Calculated properties

MgZn5S3Se3 (Pm) by PBE → electron effective mass m* 0.14 m0
zinc-blende BP (F-43m), +1.5% biaxial strain in the (110) plane by PBEsol on HSE06 bands + spin-orbit coupling → direction-averaged μe at 300 K 1549 cm²/(V s), average in-plane electron mobility at 300 K (strain plane) 1697 cm²/(V s), μe at 300 K (⊥ strained plane) 1253 cm²/(V s), μh (300 K, directional average) 3094 cm²/(V s), in-plane averaged hole mobility μh (strained plane, T = 300 K) 1899 cm²/(V s), μh,⊥ (⊥ to strained plane, T = 300 K) 5484 cm²/(V s); vs measured: BP (F-43m): hole mobility 500 cm²/(V s) (1e+18 carriers per cm³, 295 K); unstrained BP (zincblende, F-43m): electron mobility 40 cm²/(V s) (300 K, approximate)
Ba2CdUO6 (Fm-3m, No. 225) by r2SCAN → mass density 7.40 g/cc, energy relative to competing phases 20 meV atom⁻¹, atomisation energy per atom 5.72 eV/atom
RbAcMo2O8 (I-4, No. 82) by r2SCAN → electron self-trapping energy 0.87 eV, self-trapped electron level depth 2.02 eV, depth of the small electron polaron state localised on molybdenum 2.02 eV
PbB2GeO6 (R-3) by MACE-MPA-0 (machine-learned potential) → lowest ω_opt(Γ) (< 0 if imaginary) 78.30 cm-1
Tl2GeS3 (Cmc21, No. 36) by a learned potential, harmonic, on a structure that the potential relaxed and DFT didn't → lowest Γ-point optical phonon frequency from a machine-learned potential (negative if imaginary) 17 cm-1, ω_max(Γ) (MLIP, no LO-TO splitting) 419 cm-1, minimum phonon frequency over cell-doubling q-points with a machine-learned interatomic potential (negative values denote imaginary frequencies) -23 cm-1, wavenumber of the largest imaginary mode from a machine-learned force field (written as negative, 0 if absent) -26 cm-1, upper limit of the phonon spectrum predicted by an ML potential 438 cm-1
TiTaCN (P4/mmm, No. 123) by MACE-MPA-0 (machine-learned potential) → lowest ω_opt(Γ) (< 0 if imaginary) 142.4 cm-1
LuFeBe4 (P-6m2, No. 187), spin-paired calculation by r2SCAN → mean atomic volume 11.5 Å³/atom
ZrGeTe3Se (Pnma, No. 62) by HSE06 → theoretical band gap 1.06 eV
Ga3AlAs4 (I-42m) by PBEsol → lowest ω_opt(Γ) (< 0 if imaginary) 77.55 cm-1, mean κ_lat (T = 300 K) 28.73 W/m·K, phonon thermal conductivity κph in the plane normal to c at 300 K 29.24 W/m·K, c-axis κ_lat at 300 K 27.69 W/m·K, average lattice thermal conductivity of the isotopically pure crystal at 300 K 29.12 W/m·K
NaLaTa2O7 (P4/mmm, No. 123) by HSE06@PBE → theoretical direct gap Eg,dir 4.280 eV
PtRh2O4 (Pmn21, No. 31) by r2SCAN → formation energy -0.64 eV/atom
cadmoselite (cadmium selenide), under 0.5 GPa pressure by PBEsol → lowest ω_opt(Γ) (< 0 if imaginary) 28.12 cm-1, mean κ_lat (T = 300 K) 7.050 W/m·K, phonon thermal conductivity κph in the plane normal to c at 300 K 6.729 W/m·K, c-axis κ_lat at 300 K 7.693 W/m·K, average lattice thermal conductivity of the isotopically pure crystal at 300 K 7.256 W/m·K; vs measured: CdSe (P63mc) at ambient pressure: thermal conductivity 0.063 W/(cm K), or 6.3 W/(m K) (300 K); CdSe (hexagonal, P63mc) at ambient pressure: thermal conductivity 6.9 W/(m K) (single crystal, along c); CdSe (hexagonal, point group 6mm, P63mc) at ambient pressure: thermal conductivity 6.2 W/(m K) (single crystal, in the basal plane, 293 K)
ordered Rb0.5Na2.5As (P3m1, No. 156) by r2SCAN+rVV10 → formation energy -0.50 eV/atom
Rb3Mn4CuP4 (I4/mmm, No. 139), transition: Néel by r2SCAN fit to orders → Curie–Weiss temperature ΘCW from exchange parameters fitted to magnetic orderings -2364 K, magnon bandwidth from energy mapping 155 meV, magnon speed from a fit to the energies of magnetic configurations 44.6 km/s
In2HfCl6 (Fm-3m, No. 225) by r2SCAN with spin-orbit coupling → r2SCAN spin splitting at the valence band maximum 0.000 meV, r2SCAN Rashba coefficient αR at the valence band maximum 0.00 eV Å, spin-orbit split-off energy ΔSO of the conduction band in r2SCAN 0.250 eV, CBM spin splitting (r2SCAN) 0.000 meV, r²SCAN conduction-band-edge Rashba constant 0.00 eV Å